DFT results

Task: estimate the PBEsol+DMFT at 600 K with a fixed double counting result for V$_{5}$Rh$_{3}$ [P-4m2, tetragonal] (double counting: fixed, bands: pbesol, kelvin: 600).
Answer: percentage of magnetic-ion-derived states at the poorer edge of the DMFT gap E$_{g}$, reported as 0 if E$_{g}$ is zero or set by a wide band 0.00 % and electronic heat capacity coefficient by DMFT 38.4 mJ/(mol K²)

Task: estimate the PBEsol+DMFT result for RuSn [Pm-3m, cubic].
Answer: electronic specific heat coefficient 0.976 mJ/(mol K²)

Task: estimate the r2SCAN meta-GGA result for Sc$_{4}$PtAu$_{3}$ [Pmm2, orthorhombic].
Answer: energy above hull (E$_{hull}$) 4 meV per atom, atomisation energy per atom 4.98 eV atom⁻¹, N(E$_{F}$) 0.75 per eV per atom, bare electronic specific heat coefficient γ 14.16 mJ/(mol K²), calculated density 10.22 g/cm³ and formation energy E$_{f}$ calculated with spin–orbit coupling (SOC) -1.001 eV atom⁻¹

Task: estimate the r2SCAN meta-GGA result for Rb2Cu2TiS4 [P42/mcm].
Answer: vibrational entropy S$_{vib}$ at T = 50 K 43.2 J/(mol K), vibrational entropy S$_{vib}$ at T = 100 K 117.0 J/(mol K), vibrational entropy S$_{vib}$ at T = 200 K 231.3 J/(mol K), vibrational entropy S$_{vib}$ at T = 298 K 310.5 J/(mol K), vibrational entropy S$_{vib}$ at T = 600 K 459.9 J/(mol K) and vibrational entropy S$_{vib}$ at T = 1000 K 573.3 J/(mol K)

Task: estimate the PET-OMAD-S (machine-learned potential) result for MgSO4 [Pmn21].
Answer: lowest Γ-point phonon frequency excluding acoustic modes (imaginary reported as negative) 159.9 cm⁻¹, mean coefficient of linear thermal expansion at room temperature 11.77 ×10⁻⁶ K⁻¹, average Grüneisen parameter at room temperature 1.083, C$_{P}$(T = 300 K) 98.28 J/(mol K) and S_298.15 92.34 J/(mol K)
Experiment gives MgSO4 (Cmcm) a linear thermal expansion coefficient of 12.5 10⁻⁶/K (300 K, neutron powder diffraction). Experiment gives MgSO4 (orthorhombic) a standard entropy of 91.6 J/(mol K) (298 K). Experiment gives MgSO4 (phase not stated) a heat capacity of 95.6 J/(mol K) (298 K).

Q: What does r2SCAN+rVV10 give for amorphous B33Si31Ca27Al9 oxide (remark: a learned potential made the glass)?
A: The vibrational entropy (300 K) is 1.85 k_B per atom and the ZPE is 101 meV per atom.

Task: estimate the r2SCAN+rVV10 result for melt-quenched amorphous (In$_{2}$O$_{3}$)$_{0.307}$(SnO$_{2}$)$_{0.392}$(ZrO$_{2}$)$_{0.301}$ (remark: a learned potential made the glass).
Answer: vibrational entropy (300 K) 2.50 k_B per atom and ZPE 64.6 meV per atom

Task: estimate the r2SCAN meta-GGA result for Li3SbO4 [P2/c].
Answer: vibrational entropy S$_{vib}$ at T = 50 K 4.0 J/(mol K), vibrational entropy S$_{vib}$ at T = 100 K 21.6 J/(mol K), vibrational entropy S$_{vib}$ at T = 200 K 75.2 J/(mol K), vibrational entropy S$_{vib}$ at T = 298 K 128.0 J/(mol K), vibrational entropy S$_{vib}$ at T = 600 K 246.4 J/(mol K) and vibrational entropy S$_{vib}$ at T = 1000 K 343.2 J/(mol K)

Task: estimate the r2SCAN meta-GGA result for tetragonal CrGa2Ru4Sc [P4/mmm].
Answer: energy above hull (E$_{hull}$) 23 meV per atom, atomisation energy per atom 5.14 eV atom⁻¹, N(E$_{F}$) 0.65 per eV per atom, bare electronic specific heat coefficient γ 12.24 mJ/(mol K²) and calculated density 9.55 g/cm³

Q: What does PBEsol+DMFT give for Heusler TiCo2Al [Fm-3m] (-1% uniaxial strain along [110])?
A: The electronic specific heat coefficient is 18.160 mJ/(mol K²).

Q: What does r2SCAN meta-GGA give for Ca$_{2}$CuO$_{2}$F$_{2}$ [I4/mmm, tetragonal]?
A: The vibrational entropy S$_{vib}$ at T = 50 K is 6.3 J/(mol K), the vibrational entropy S$_{vib}$ at T = 100 K is 32.9 J/(mol K), the vibrational entropy S$_{vib}$ at T = 200 K is 99.4 J/(mol K), the vibrational entropy S$_{vib}$ at T = 298 K is 154.7 J/(mol K), the vibrational entropy S$_{vib}$ at T = 600 K is 266.0 J/(mol K) and the vibrational entropy S$_{vib}$ at T = 1000 K is 352.8 J/(mol K).

Q: What does r2SCAN meta-GGA give for Zr11Pt4Zn9 [Cmmm]?
A: The energy above hull (E$_{hull}$) is 56 meV per atom, the atomisation energy per atom is 4.68 eV atom⁻¹, the N(E$_{F}$) is 0.52 per eV per atom, the bare electronic specific heat coefficient γ is 29.5 mJ/(mol K²), the calculated density is 8.82 g/cm³ and the formation energy E$_{f}$ calculated with spin–orbit coupling (SOC) is -0.574 eV atom⁻¹.

Task: estimate the r2SCAN meta-GGA result for ZrCu$_{2}$Al$_{2}$ [P4/nmm, tetragonal].
Answer: energy above hull (E$_{hull}$) 78 meV per atom, atomisation energy per atom 4.50 eV atom⁻¹, N(E$_{F}$) 0.44 per eV per atom, bare electronic specific heat coefficient γ 5.20 mJ/(mol K²) and calculated density 5.83 g/cm³

Task: estimate the PBEsol+DMFT result for the MgScHfFe(110) surface [P4mm, tetragonal] (10.8 Å film).
Answer: electronic specific heat coefficient 7.856 mJ/(mol K²)

Task: estimate the r2SCAN meta-GGA result for CuScSnS$_{4}$ [Imma, orthorhombic].
Answer: molar heat capacity at constant volume at 50 K 38.5 J/(mol K), molar heat capacity at constant volume at 100 K 91.7 J/(mol K), molar heat capacity at constant volume at 200 K 142.8 J/(mol K), molar heat capacity at constant volume at 298 K 158.9 J/(mol K), molar heat capacity at constant volume at 600 K 170.1 J/(mol K) and molar heat capacity at constant volume at 1000 K 172.9 J/(mol K)

Q: What does r2SCAN meta-GGA give for VPd$_{4}$Pt$_{3}$ [Immm, orthorhombic]?
A: The energy above hull (E$_{hull}$) is 0.0 meV per atom, the atomisation energy per atom is 5.04 eV atom⁻¹, the N(E$_{F}$) is 1.00 per eV per atom, the bare electronic specific heat coefficient γ is 18.80 mJ/(mol K²), the calculated density is 14.88 g/cm³ and the formation energy E$_{f}$ calculated with spin–orbit coupling (SOC) is -0.270 eV atom⁻¹.

Q: What does r2SCAN+rVV10 give for Rb$_{2}$PtSe$_{2}$ [Immm, orthorhombic]?
A: The molar heat capacity at constant volume at 50 K is 62.5 J/(mol K), the molar heat capacity at constant volume at 100 K is 98.0 J/(mol K), the molar heat capacity at constant volume at 200 K is 116.5 J/(mol K), the molar heat capacity at constant volume at 298 K is 121.0 J/(mol K), the molar heat capacity at constant volume at 600 K is 123.5 J/(mol K) and the molar heat capacity at constant volume at 1000 K is 124.5 J/(mol K).

Task: estimate the GGA-PBEsol result for Hf2TiC3 [I4/mmm].
Answer: lowest Γ-point phonon frequency excluding acoustic modes (imaginary reported as negative) 136.8 cm⁻¹, mean coefficient of linear thermal expansion at room temperature 5.734 ×10⁻⁶ K⁻¹, average Grüneisen parameter at room temperature 1.632, C$_{P}$(T = 300 K) 112.38 J/(mol K) and S_298.15 107.76 J/(mol K)

Task: estimate the r2SCAN+rVV10 result for SnGeS$_{2}$ [Pmc2$_{1}$, orthorhombic].
Answer: molar heat capacity at constant volume at 50 K 34.0 J/(mol K), molar heat capacity at constant volume at 100 K 63.6 J/(mol K), molar heat capacity at constant volume at 200 K 87.2 J/(mol K), molar heat capacity at constant volume at 298 K 93.6 J/(mol K), molar heat capacity at constant volume at 600 K 98.0 J/(mol K) and molar heat capacity at constant volume at 1000 K 99.2 J/(mol K)

Task: estimate the r2SCAN meta-GGA result for LaNiRhSnAs [P4/nmm].
Answer: energy above hull (E$_{hull}$) 76 meV per atom, atomisation energy per atom 4.89 eV atom⁻¹, N(E$_{F}$) 0.74 per eV per atom, bare electronic specific heat coefficient γ 8.70 mJ/(mol K²), calculated density 8.43 g/cm³ and formation energy E$_{f}$ calculated with spin–orbit coupling (SOC) -0.854 eV atom⁻¹

Q: What does r2SCAN+U+rVV10 give for RbCaMn$_{2}$I$_{8}$ [P-3, trigonal]?
A: The energy above hull (E$_{hull}$) is 112 meV per atom, the N(E$_{F}$) is 0.62 per eV per atom, the bare electronic specific heat coefficient γ is 17.6 mJ/(mol K²), the calculated density is 4.20 g/cm³ and the formation energy E$_{f}$ calculated with spin–orbit coupling (SOC) is -1.067 eV atom⁻¹.

Task: estimate the r2SCAN meta-GGA result for Ca6Ag5Bi [Immm].
Answer: energy above hull (E$_{hull}$) 53 meV per atom, atomisation energy per atom 2.84 eV atom⁻¹, N(E$_{F}$) 0.47 per eV per atom, bare electronic specific heat coefficient γ 13.3 mJ/(mol K²), calculated density 5.27 g/cm³ and formation energy E$_{f}$ calculated with spin–orbit coupling (SOC) -0.408 eV atom⁻¹

Q: What does PBEsol+DMFT give for the CoNiZn$_{2}$(110) surface [Fm-3m, cubic] (6.0 Å film)?
A: The electronic specific heat coefficient is 28.572 mJ/(mol K²).

Q: What does PBEsol+DMFT give for FeGa$_{5}$ [I4/mcm, tetragonal]?
A: The electronic specific heat coefficient is 24.270 mJ/(mol K²).

Task: estimate the r2SCAN meta-GGA result for HgBeSe$_{2}$ [I-42d, tetragonal].
Answer: volume V at room temperature 22.61 Å³ per atom, theoretical density at a temperature of 300 K 6.75 g/cm³, static-lattice bulk modulus 63 GPa, bulk modulus B at 0 K 62 GPa, bulk modulus B at room temperature 61 GPa and C$_{p}$(300 K) 90.4 J/(mol K)

Q: What does r2SCAN meta-GGA give for LaZrGe [P4/nmm, tetragonal]?
A: The energy above hull (E$_{hull}$) is 41 meV per atom, the atomisation energy per atom is 5.25 eV atom⁻¹, the N(E$_{F}$) is 0.70 per eV per atom, the bare electronic specific heat coefficient γ is 4.92 mJ/(mol K²) and the calculated density is 6.45 g/cm³.

Task: estimate the r2SCAN meta-GGA result for Y$_{2}$Cu$_{2}$SnGe [P3m1, trigonal].
Answer: energy above hull (E$_{hull}$) 34 meV per atom, atomisation energy per atom 4.55 eV atom⁻¹, N(E$_{F}$) 0.12 per eV per atom, bare electronic specific heat coefficient γ 1.74 mJ/(mol K²), calculated density 6.81 g/cm³ and formation energy E$_{f}$ calculated with spin–orbit coupling (SOC) -0.691 eV atom⁻¹

Q: What does r2SCAN meta-GGA give for Ti$_{2}$Fe$_{2}$Zn [Immm, orthorhombic]?
A: The energy above hull (E$_{hull}$) is 243 meV per atom, the atomisation energy per atom is 4.03 eV atom⁻¹, the N(E$_{F}$) is 0.81 per eV per atom, the bare electronic specific heat coefficient γ is 9.50 mJ/(mol K²) and the calculated density is 6.34 g/cm³.

Task: estimate the PET-MAD, by thermodynamic integration result for WC-type ZrS [P-6m2].
Answer: melting temperature T$_{m}$ calculated with a foundation potential 2334 K, melting enthalpy ΔH$_{m}$ from a foundation-model potential 95.2 kJ/mol and volume change on melting (universal potential) 15.9 %
As measured, ZrS (cubic, Fm-3m) has a melting point of 2372 K (column does not distinguish melting from decomposition).

Task: estimate the PBEsol+DMFT result for Zr$_{3}$CrO [Cmcm, orthorhombic].
Answer: electronic specific heat coefficient 13.560 mJ/(mol K²)

Q: What does PBEsol+DMFT give for Mn$_{3}$NiP$_{4}$ [Pm, monoclinic]?
A: The electronic specific heat coefficient is 15.208 mJ/(mol K²).

Q: What does r2SCAN+rVV10 give for SnB$_{2}$O$_{3}$F$_{2}$ [P31m, trigonal]?
A: The molar heat capacity at constant volume at 50 K is 19.2 J/(mol K), the molar heat capacity at constant volume at 100 K is 48.0 J/(mol K), the molar heat capacity at constant volume at 200 K is 89.6 J/(mol K), the molar heat capacity at constant volume at 298 K is 120.0 J/(mol K), the molar heat capacity at constant volume at 600 K is 168.0 J/(mol K) and the molar heat capacity at constant volume at 1000 K is 186.4 J/(mol K).